First-principles data

DFT-LDA predicts that Na2CdGeS4 [I-4] has a calculated E$_{gap}$ of 2.2 eV. r2SCAN meta-GGA predicts that Li$_{4}$CaF$_{6}$ [No. 123] has an enthalpy of formation of -3.4 eV per atom. G0W0 with spin-orbit coupling predicts that ordered Mg$_{0.25}$Zn$_{0.75}$S [No. 31] has a calculated E$_{gap}$ of 4.1 eV. Experimentally, Mg0.25Zn0.75S (alloy, P63mc) has a band gap of 3.95 eV (film, 300 K, optical transmission). r2SCAN meta-GGA gives a dilute Mn solute in CsCl-type TiRe (remark: it replaces Re; with a chemical potential of -0.52 eV for the replaced atom) an E$_{sol}$ relative to the pure solute element of -0.20 eV.